Computed values

* VNi<sub>3</sub> (R-3m): PET-OMat-S (machine-learned potential) volume 11.2 Å^3/atom; vs lab value: VNi3 (I4/mmm): volume = 11.14 Å³/atom (diffraction)
* C9H9NO4 (P-1): r²SCAN+rVV10 volume 9.1 Å^3/atom; vs lab value: volume = 9.83 Å³/atom (294 K, diffraction)
* Mn<sub>3</sub>Co<sub>2</sub>Ni<sub>7</sub> (Pmmm), pressure: 12 GPa: DFT (PBEsol) volume 10.1 Å^3/atom
* MnSnAl (P4<sub>2</sub>/mmc): DFT (PBEsol) volume 17.6 Å^3/atom
* Y3Ga3Si2 (Cmcm): DFT (r2SCAN) volume 20.8 Å^3/atom
* CdMgZnSSe2 (Cc), +1.5% uniaxial strain along [010]: DFT (PBEsol) volume 24.4 Å^3/atom
* CdPdCl<sub>4</sub> (P2<sub>1</sub>/c): r²SCAN+rVV10 volume 23.3 Å^3/atom
* Cu2ZnGe0.75Sn0.25S4 (I-42m), random alloy: DFT (r2SCAN) volume 18.8 Å^3/atom